First-principles data

hybrid DFT (HSE06) run on Lu3PBi2 (P-3m1, No. 164), constrained to the Y3PBi2 lattice finished: electronic density of states near the Fermi level (within about 0.2 eV) = 0.135 states/eV per atom
DFT (r2SCAN) run on Sr4Au2N (I4/mmm, No. 139) finished: plasma frequency ω_p = 2.69 eV, rms electron group velocity at E_F = 4.39 ×10⁵ m/s, ρλ = 32.6 ×10⁻¹⁶ Ω m², ω_p,min = 2.36 eV, ħω_p (max) = 2.84 eV, ρλ along the most favorable axis = 31.3 ×10⁻¹⁶ Ω m²
DFT (r2SCAN) run on FeRh5Ga4 (P4/mmm, No. 123) finished: worst-axis ρ_0λ = 69.9 ×10⁻¹⁶ Ω m²
DFT (r2SCAN) run on Hf3Ti2Zn3 (Immm, No. 71) finished: G = 55.0 GPa, tensile modulus = 143 GPa, ν = 0.30, ρ = 9.68 g/cc, bulk modulus of elasticity = 120 GPa, universal anisotropy factor A_U = 2.0
DFT-PBEsol run on LaLuO3 (Pnma), +2% uniaxial strain along [100] finished: calculated bandgap energy = 4.1 eV; vs experiment: LaLuO3 (Pnma): optical gap 5.6 eV (at an unstated temperature, on a single crystal)
DFT-PBEsol run on KAgF3 (Pnma, No. 62) finished: cell volume per atom = 16 Å^3/atom; vs experiment: volume 16.09 Å³/atom (293 K, diffraction)
DFT (r2SCAN) run on CdHfN2 (R-3m, No. 166) finished: lowest zone-centre optic mode frequency (negative when imaginary) = 66.55 cm-1, average ε_∞ = 8.466, directionally averaged long-wavelength refractive index = 2.910
r2SCAN+DMFT at 600 K with J = 1 eV and a fixed double counting, paramagnetic, with an assumed rate for phonons run on Fe4RhGe (P4/mmm), j: 1.0, double counting: fixed, bands: r2scan, kelvin: 600 finished: ρ (paramagnetic, DMFT, T = 600 K) = 136 uOhm cm, paramagnetic-state thermoelectric power at 600 K from dynamical mean-field theory = 7.1 uV/K
DFT (r2SCAN) run on ScFe2P2 (I4/mmm, No. 139) finished: electronic density of states at the Fermi level N(E_F) = 0.46 per eV per atom
DFT (r2SCAN) run on Sc5AuSb2 (Pbam, No. 55) finished: E_form = -0.8 eV/atom
DFT (r2SCAN) run on ordered Ba0.75Ca0.25O(100) slab (Amm2, No. 38), terminated by Ba2O2 over BaCaO2 and, on the other side, terminated by BaCaO2 over Ba2O2 finished: mean direction-averaged surface stress (tensile positive) = 1.4 N/m
DFT (r2SCAN) run on CrAu7 (Fm-3m, No. 225) finished: cell volume per atom = 17 Å^3/atom